Within r²SCAN+rVV10, SnBrCl (space group Pnma) is found to have a formation energy from the elements of -1.03 eV per atom.
V2O3 (vanadium(III) oxide) (space group No. 36) was studied in PBE, where its maximum local moment m_max equals 1.38 μ_B, its spontaneous magnetization equals 0.57 T, its magnitude of the spin polarisation P at the Fermi energy equals 100 % and its ferromagnetic stabilization energy relative to the lowest competing magnetic order equals 28 meV per magnetic atom. In experiments on V2O3 (phase not stated), the ordered moment is 1.2 μB (for V, antiferromagnetic insulating phase).
Within r2SCAN, tetragonal CrRbF3 perovskite is found to have a calculated minimum direct energy gap of 1.61 eV.
delta-tungsten mononitride (space group No. 187) was studied in PBEsol, where its atomic volume equals 10.1 Å3/atom. When it is measured, the volume is 10.23 Å³/atom (diffraction).
Within HSE06, LaTlS2 (space group No. 166) is found to have a calculated bandgap energy of 2.61 eV.
Within r²SCAN+rVV10, CaHgO2 (space group R-3m) is found to have a volumetric mass density of 6.68 g/cc, a formation energy with respect to competing phases of -90 meV per atom and an atomization energy per atom of 4.12 eV per atom.
SnRh6GdB2 (space group No. 123) was studied in r2SCAN, where its K0 equals 205 GPa.
RuReV2 (space group No. 225) was studied in r2SCAN, where its shear modulus μ equals 138 GPa and its elastic modulus (E) equals 355 GPa.
Within r²SCAN, SnS with 10^20.2 sodium dopant atoms per cubic centimetre, synthesized at 600 °C with the anion share set to 0.7 is found to have a log10 of the hole concentration in cm⁻³ of 20.28, an acceptor energy level of 0.00141 eV, a log₁₀ solid solubility (cm⁻³) of 20.63 and a supersaturation of the dopant of -0.199 eV.
NbHfC2 (space group No. 166) was studied in PBEsol, where its ab-plane ρ × λ equals 10.97 10⁻¹⁶ Ω m² and its ρ0 × λ (∥ c) equals 9.762 10⁻¹⁶ Ω m².
A sheet of AlGa2N3 (space group Fmm2) (3 layers) was studied in r²SCAN+rVV10, where its cleavage energy Ecl equals 0.45 J/m^2.
Within r²SCAN, of the electrons alone, at long wavelengths, RbCsO2 (space group No. 15) is found to have a refraction index of 1.682 and a double refraction of 0.073.
Within G0W0 with spin-orbit coupling, PtSnS (space group R3) is found to have a calculated bandgap energy of 1.24 eV.
honeycomb lithium iridate was studied in r2SCAN, where its volumetric mass density equals 7.87 g/cc, its formation energy with respect to competing phases equals -4 meV per atom and its atomization energy per atom equals 4.69 eV per atom.
Within Stillinger-Weber (force field), zinc-blende cadmium selenide (space group No. 216) (+1.6% (111) biaxial strain) is found to have a strain energy of 4.892 meV per atom and a mean in-plane stress σ∥ (positive = tensile) of 1.733 GPa.
TlC4Cl (space group No. 1) was studied in r²SCAN+rVV10, where its atomic volume equals 17.2 Å3/atom.
GaAlP2 (space group No. 115) was studied in LDA, where its atomic volume equals 20.1 Å3/atom.
cubic lead hafnate was studied in optB88-vdW, where its G_VRH equals 94.03 GPa, its isotropic Young's modulus in the Voigt–Reuss–Hill (VRH) scheme equals 238.5 GPa, its elastic stiffness c11 equals 324.6 GPa, its elastic stiffness c12 equals 95.09 GPa and its elastic stiffness c44 equals 82.27 GPa.
Al3GaAs4 (space group No. 215) (using the InAl3As4 cell parameters) was studied in HSE06, where its calculated bandgap energy equals 1.72 eV. Experiment gives unstrained Ga0.25Al0.75As (alloy, F-43m) a band gap of 2.0 eV (300 K, indirect, Schottky barrier photoresponse).
L12 Ag3Mg (-0.8% (001) biaxial strain) was studied in PBEsol, where its density of states N(E) averaged over approximately EF ± 0.2 eV equals 0.278 states/eV per atom, its mean magnitude of the group velocity on the Fermi surface equals 12.36 10⁵ m/s, its unscreened plasma energy averaged over polarisation directions equals 8.653 eV, its Drude ħω_p (ab-plane component) equals 8.609 eV, its c-axis Drude plasma frequency equals 8.740 eV and its mean ρ0 × λ over crystal directions equals 8.588 10⁻¹⁶ Ω m².
Within r²SCANh, Cr2CuSe3Cl (space group No. 76) is found to have a calculated bandgap energy of 1.22 eV.
chalcopyrite zinc germanium arsenide was studied in PET-OMAD-S (machine-learned potential), where its G_VRH equals 36.83 GPa, its isotropic Young's modulus in the Voigt–Reuss–Hill (VRH) scheme equals 93.02 GPa, its elastic stiffness c11 equals 98.55 GPa, its elastic stiffness c12 equals 50.79 GPa, its elastic stiffness c13 equals 48.03 GPa and its elastic stiffness c33 equals 97.48 GPa.
Ru3Ge3As4 (space group No. 229) was studied in r2SCAN, where its volumetric mass density equals 8.29 g/cc, its formation energy with respect to competing phases equals 185 meV per atom, its atomization energy per atom equals 4.37 eV per atom and its DOS at the Fermi level equals 0.31 per eV per atom.
Within r2SCAN, B2O3 (boron trioxide) (space group No. 199) is found to have a volumetric mass density of 1.49 g/cc, a formation energy with respect to competing phases of 47 meV per atom and an atomization energy per atom of 6.68 eV per atom. Experiment gives B2O3 (amorphous) a density of 1.81 g/cm³ (quenched glass). Experiment gives B2O3 (phase not stated) a cohesive energy of 6.467 eV per atom (heats of formation).
Cd3Mg2Li5P5 (space group No. 119) was studied in r2SCAN, where its volumetric mass density equals 3.45 g/cc, its formation energy with respect to competing phases equals 0 meV per atom and its atomization energy per atom equals 2.80 eV per atom.
KHgC2N2I (space group No. 63) was studied in r²SCAN+rVV10, where its formation energy from the elements equals -0.13 eV per atom.
Within r2SCAN, Li2In3 (space group P4/mmm) is found to have a volumetric mass density of 5.67 g/cc, a formation energy with respect to competing phases of 46 meV per atom, an atomization energy per atom of 2.35 eV per atom and a DOS at the Fermi level of 0.31 per eV per atom.
Ag2PtCl6 (space group R-3) was studied in r²SCAN+rVV10, where its volumetric mass density equals 5.20 g/cc, its formation energy with respect to competing phases equals -64 meV per atom and its atomization energy per atom equals 2.98 eV per atom.
Within r2SCAN, InPtSr (space group No. 62) is found to have a formation energy from the elements of -0.88 eV per atom.
Within PBE, Pd6Ga2Ge (space group P-62m) is found to have an atomic volume of 15.4 Å3/atom.
Within r²SCAN+rVV10, perovskite sodium magnesium hydride is found to have an atomic volume of 10.9 Å3/atom. Experimentally, it has a volume of 11.39 Å³/atom (diffraction).
Within PBE, Sc2AlN3 (space group P-3m1) is found to have a calculated direct gap Eg,dir of 1.873 eV.